DFT results

monoclinic CsPuSnCl₆ in #5 by r2SCAN+rVV10 => site moments (Pu) 4.70 μB
ScAuZn2 in Fm-3m by r2SCAN meta-GGA => reflectance (450 nm) 37 %, reflectance (550 nm) 51 %, reflectance (633 nm) 54 %, reflectance (650 nm) 54 %
wurtzite BeO in P63mc, (10-10) surface by band alignment in G0W0 (on r2SCAN's bands) => surface ionisation energy by G0W0 9.62 eV, surface electron affinity by G0W0 -1.61 eV [lab value: BeO (P63mc): surface electron affinity = 1.5 eV]
film of orthorhombic CaBr₂ (100) on triclinic HfZrO₄ (110) [baddeleyite (110)] by r2SCAN+rVV10 => work of separation 0.94 J/m², shortest distance across 2.22 Å, interface dipole 1.88 eV
film of tetragonal Ba₂Nb₅O₉ (001) on emplectite BiCuS₂ (001) by r2SCAN+rVV10 => shortest distance across 3.05 Å
rhombohedral LaPt₄CuGa₂ in #166 by r2SCAN meta-GGA => unscreened plasma energy of free electrons 4.68 eV, least unscreened plasma energy over polarisations 3.20 eV, lowest plasmon 12.84 eV, plasmonic quality −ε1/ε2 at 633 nm 0.50, sunlight absorbed by an opaque piece 36 %, daylight through a 10 nm film 27 %
tetragonal MgAgZn in #107, with the lattice vectors of MgRhZn by GGA-PBEsol => resistivity from phonons at 300 K (in the basal plane) 4.160 μΩ cm, resistivity from phonons at 300 K (along c) 5.638 μΩ cm, electron-phonon coupling constant λ 0.226, electrons' mean free path at 300 K 22.40 nm
MgPd2Ga2 in P4/mbm by r2SCAN meta-GGA => plasma frequency 5.17 eV, rms Fermi velocity 8.31 ×10⁵ m/s, resistivity times mean free path 16.2 ×10⁻¹⁶ Ω m², lowest plasma frequency 5.16 eV, highest plasma frequency 5.18 eV, resistivity times mean free path along best axis 15.6 ×10⁻¹⁶ Ω m²
triclinic Sr₄Sn₄O₁₁ in #1 by r2SCAN meta-GGA => shear modulus 61.8 GPa, Young's modulus 154 GPa, Poisson ratio 0.24, density 6.18 g/cm³, hydrostatic bulk modulus 95.7 GPa, universal anisotropy index 0.45
cubic CaCo₄Sb₁₂ in #204 by r2SCAN meta-GGA => states at the Fermi level per eV per atom of its element (Ca 3d) 0.22, states at the Fermi level per eV per atom of its element (Co 3d) 0.60, states at the Fermi level per eV per atom of its element (Sb 5s) 0.075, states at the Fermi level per eV per atom of its element (Sb 5p) 0.22
monoclinic AgTa₂Te₄ in #6 by r2SCAN+rVV10 => interband ε2 (3 eV) 11, interband ε2 (5 eV) 13
monoclinic Lu₂Si₂O₇ in #12 by r2SCAN, at 300 K with vibrations => volume at 300 K with vibrations by r2SCAN 12.61 Å³ per atom [lab value: volume = 12.51 Å³/atom (293 K, diffraction)]
rhombohedral LiIrF₆ in #148, 193Ir Mössbauer resonance by r2SCAN meta-GGA => isomer shift against Ir metal (Ir) -0.45 mm/s
pyrochlore-type Sc₂Si₂O₇, gap: G0W0 by the Bethe-Salpeter equation (on r2SCAN's bands, from G0W0's gap) => calculated photon energy of the first bright exciton (counted from G0W0's gap) 6.03 eV
hexagonal WCo₃ in #187 by PBEsol+DMFT at 600 K with a fixed double counting, paramagnetic => paramagnet's gap by DMFT 0.0 eV, mass enhancement by DMFT 1.95, electronic heat capacity coefficient γ by DMFT, per formula unit 37.7 mJ/(mol K²), instantaneous local moment by DMFT 1.631 μB, lasting local moment by DMFT 0.80 μB
triclinic CrSiF₆ in #2 by r2SCAN+U => formation energy -3.16 eV per atom